Computed values

formula & space group & case & functional & remark & result & measured \\
\hline
Ta7Ti & P4/mmm & in the TiW7 lattice & GGA-PBEsol & - & near-Fermi-level density of states (DOS, window half-width ≈ 0.2 eV) 1.364 states/eV per atom & - \\
Zr2Si & I4/mcm & in the Zr2Ge lattice & r²SCAN & - & near-Fermi-level density of states (DOS, window half-width ≈ 0.2 eV) 0.475 states/eV per atom & - \\
Ga2PdBa2 & - & (001) surface slab, with a thickness of about 11 Å, orientation given in the ordered crystal's own axes & MVS & - & near-Fermi-level density of states (DOS, window half-width ≈ 0.2 eV) 0.779 states/eV per atom & - \\
CuTa & Cmcm & - & HSE & - & near-Fermi-level density of states (DOS, window half-width ≈ 0.2 eV) 0.532 states/eV per atom; Fermi velocity averaged over the Fermi surface 5.048 10⁵ m/s & - \\
GaSb4P2As3 & Imm2 & - & GGA-PBEsol & - & near-Fermi-level density of states (DOS, window half-width ≈ 0.2 eV) 0.329 states/eV per atom & - \\
Ga2AgCuV4 & Pm & - & vdW-DF2 & - & near-Fermi-level density of states (DOS, window half-width ≈ 0.2 eV) 0.687 states/eV per atom & - \\
Sn4NiPd & P4/mmm & external pressure of 6 GPa & r²SCAN & - & near-Fermi-level density of states (DOS, window half-width ≈ 0.2 eV) 0.364 states/eV per atom & - \\
CrTa5 & C2/m & uniaxial [001] strain of +1% & r2SCAN+rVV10 & - & near-Fermi-level density of states (DOS, window half-width ≈ 0.2 eV) 1.130 states/eV per atom; total energy per atom referenced to zero strain 0.936 meV atom⁻¹; axial stress under uniaxial loading (tensile positive) 1.780 GPa & - \\
NbTi2Hf2N5 & R-3m & (0001) in-plane biaxial strain of +1.2% & GAM & - & near-Fermi-level density of states (DOS, window half-width ≈ 0.2 eV) 0.386 states/eV per atom & - \\
GaCu4Hf & F-43m & - & GGA-PBEsol & - & near-Fermi-level density of states (DOS, window half-width ≈ 0.2 eV) 0.568 states/eV per atom; shear modulus (VRH average) 23.15 GPa; VRH-averaged elastic modulus E 66.09 GPa; second-order elastic constant C11 155.4 GPa; second-order elastic constant C12 151.0 GPa; second-order elastic constant C44 66.83 GPa & - \\
SnTiSSe3 & Cm & (100) in-plane biaxial strain of +1% & r2SCAN+D3(BJ) & - & near-Fermi-level density of states (DOS, window half-width ≈ 0.2 eV) 0.258 states/eV per atom; total energy per atom referenced to zero strain 1.391 meV atom⁻¹; average in-plane stress (tensile positive) 0.937 GPa & - \\
Cr2V(001) surface & I4/mmm & 12.9 Å slab & r²SCAN & doubtful & near-Fermi-level density of states (DOS, window half-width ≈ 0.2 eV) 0.758 states/eV per atom; spin polarisation in the vicinity of the Fermi level -17.40 %; highest spin moment of any atom 2.977 Bohr magnetons & - \\
AlGa2BP3Sb & P3m1 & - & r²SCAN & - & near-Fermi-level density of states (DOS, window half-width ≈ 0.2 eV) 0.131 states/eV per atom & - \\
Ta3Pd2 & I4/mmm & on the lattice of V3Pd2 & PBEsol+SOC & - & near-Fermi-level density of states (DOS, window half-width ≈ 0.2 eV) 0.643 states/eV per atom & - \\
PtSi2 & C2/m & - & DFT-LDA & - & near-Fermi-level density of states (DOS, window half-width ≈ 0.2 eV) 0.202 states/eV per atom & - \\
AlAg2BaS4 & I222 & - & DFT-LDA & - & near-Fermi-level density of states (DOS, window half-width ≈ 0.2 eV) 0.376 states/eV per atom & - \\
Ni2TaSi2 & I4/mmm & external pressure of 10 GPa & HSE & - & near-Fermi-level density of states (DOS, window half-width ≈ 0.2 eV) 0.259 states/eV per atom & - \\
Mg2ZrN2 & P-3m1 & -3% uniaxial strain along [0001], other dimensions held & LDA (VWN) & - & near-Fermi-level density of states (DOS, window half-width ≈ 0.2 eV) 0.244 states/eV per atom & - \\
Pd2NiSn & P4/mmm & - & r²SCAN & doubtful: the average over energy may be far from the value at the Fermi level itself, and can even change the other way & near-Fermi-level density of states (DOS, window half-width ≈ 0.2 eV) 0.433 states/eV per atom & - \\
AlAuNiZr(10-10) surface & P-3m1 & 3.7 Å slab & WC & - & near-Fermi-level density of states (DOS, window half-width ≈ 0.2 eV) 0.813 states/eV per atom & - \\
TiCuSb & I4/mmm & (001) surface, 13.4 Å film & SG4 & - & near-Fermi-level density of states (DOS, window half-width ≈ 0.2 eV) 0.716 states/eV per atom & - \\
Li & Im-3m & +2.4% [001] uniaxial strain, lateral dimensions fixed & GGA-PBEsol & - & near-Fermi-level density of states (DOS, window half-width ≈ 0.2 eV) 0.485 states/eV per atom; Fermi velocity averaged over the Fermi surface 8.372 10⁵ m/s; isotropically averaged Drude plasma energy 6.665 eV; ab-plane unscreened plasma frequency 6.673 eV; Drude ħω_p (c-axis component) 6.649 eV; direction-averaged ρλ 9.563 10⁻¹⁶ Ω m² & unstrained Li (Im-3m): plasma energy = 6.4 eV (Drude fit to optical data) \\
MoIr5 & Cmmm & at 16 GPa & r²SCAN & - & near-Fermi-level density of states (DOS, window half-width ≈ 0.2 eV) 0.652 states/eV per atom & - \\
Co2VTaSb2 & P-4m2 & - & r²SCAN & - & near-Fermi-level density of states (DOS, window half-width ≈ 0.2 eV) 0.551 states/eV per atom; spin polarisation in the vicinity of the Fermi level 98.30 %; highest spin moment of any atom 2.137 Bohr magnetons & - \\
Zn3AuPd2 & P4/mmm & +1.5% biaxial strain parallel to (001), zero out-of-plane strain & optB86b-vdW & - & near-Fermi-level density of states (DOS, window half-width ≈ 0.2 eV) 0.317 states/eV per atom; total energy per atom referenced to zero strain 5.491 meV atom⁻¹; average in-plane stress (tensile positive) 4.062 GPa & - \\
RuMnTa2(110) surface & P4/mmm & 8.7 Å slab & GGA-PBEsol & - & near-Fermi-level density of states (DOS, window half-width ≈ 0.2 eV) 0.683 states/eV per atom; highest spin moment of any atom 0.000 Bohr magnetons & - \\
Ru2LaGeP & I4mm & - & TM & - & near-Fermi-level density of states (DOS, window half-width ≈ 0.2 eV) 0.439 states/eV per atom & - \\
VPt & P4/mmm & +4.5% biaxial strain in the (100) plane, other dimensions held & GGA-PBEsol & - & near-Fermi-level density of states (DOS, window half-width ≈ 0.2 eV) 0.827 states/eV per atom; Fermi velocity averaged over the Fermi surface 4.057 10⁵ m/s; total energy per atom referenced to zero strain 102.5 meV atom⁻¹; average in-plane stress (tensile positive) 23.83 GPa & - \\
TiTaSi2 & P2/m & on the lattice of TiTaAl2 & DFT-LDA & - & near-Fermi-level density of states (DOS, window half-width ≈ 0.2 eV) 0.796 states/eV per atom; Fermi velocity averaged over the Fermi surface 4.156 10⁵ m/s & - \\
TaHgCu & P4/nmm & on the lattice of TaAgCu & GGA-PBEsol & - & near-Fermi-level density of states (DOS, window half-width ≈ 0.2 eV) 0.507 states/eV per atom & - \\
Cd3SnTe4 & Pm-3m & +1.5% shear strain between [110] and [001] & r2SCAN-L & - & near-Fermi-level density of states (DOS, window half-width ≈ 0.2 eV) 0.185 states/eV per atom; total energy per atom referenced to zero strain 0.391 meV atom⁻¹; shear component of the stress tensor 0.292 GPa & - \\
TaCo2B2 & I4/mmm & -2.25% biaxial strain in the (110) plane & AM05 & - & near-Fermi-level density of states (DOS, window half-width ≈ 0.2 eV) 0.548 states/eV per atom; total energy per atom referenced to zero strain 22.65 meV atom⁻¹; average in-plane stress (tensile positive) -17.75 GPa & - \\